Calculated properties

r²SCAN predicts that Ag₂CuSnS₄ (silver copper tin sulfide) (space group I4̄) has a volume of 22 Å³ per atom.
r²SCAN gives Cu₆TiWTe₈ (copper titanium tungsten telluride) (space group F4̄3m) a volume of 26 Å³ per atom.
r2SCAN+rVV10 gives Li₃ScI₆ (lithium scandium iodide) (space group C2) a volume of 31 Å³ per atom.
r²SCAN predicts that ScHfSb (scandium hafnium antimonide) (space group I4/mmm) has a volume of 23 Å³ per atom.
r2SCAN+rVV10 gives Tl₃Sc₃HfTe₈ (thallium scandium hafnium telluride) (space group R3̄m) a volume of 32 Å³ per atom.
WC predicts that PtZn7 (space group Fm-3m) (+1% biaxial strain in the (110) plane) (remark: doubtful: the k-mesh, or the interpolation on it, may be too coarse) has a volume of 14 Å³ per atom.
r²SCAN predicts that intermetallic CaAu₁₁Sn (space group C2/m) has a volume of 20 Å³ per atom.
SCAN+rVV10 gives B2 VRu (space group Pm-3m) (-3% biaxial strain in the (111) plane) a volume of 13 Å³ per atom. Measurements on unstrained VRu (Pm-3m) find a volume of 13.50 Å³/atom (diffraction).
r²SCAN predicts that a random alloy of BaMgAgGe2 (space group I4/mmm) has a volume of 24 Å³ per atom.
PBEsol predicts that Ti5Fe4Ir (space group P4/mmm) has a volume of 13 Å³ per atom.